In the laboratory, Ni3Sn2S2 (R-3m, hexagonal axes, 21 atoms per cell, diffraction) shows a volume of the unit cell of 341.2 Å³.
In the laboratory, Th7Rh3 (P63mc, Z = 2, diffraction) shows a volume of the unit cell of 548 Å³.
According to lab measurements, YbNiGe2 (Immm, Z = 8, 293 K, diffraction) has a volume of the unit cell of 543.4 Å³.
In the laboratory, Ce2P3Au (Pnma, Z = 4, diffraction) shows a volume of the unit cell of 525.6 Å³.
In the laboratory, RbNiF3 (6H, P63/mmc, 30 atoms per cell, powder, X-ray diffraction) shows a volume of the unit cell of 423.1 Å³.
In the laboratory, ZrAu4 (Pnma, Z = 4) shows a volume of the unit cell of 346.7 Å³.
In the laboratory, PuB6 (CaB6 type, Pm-3m, 7 atoms per cell) shows a volume of the unit cell of 69.68 Å³.
According to lab measurements, Na3CrF6 (P21/c, 20 atoms per cell, diffraction) has a volume of the unit cell of 247.8 Å³.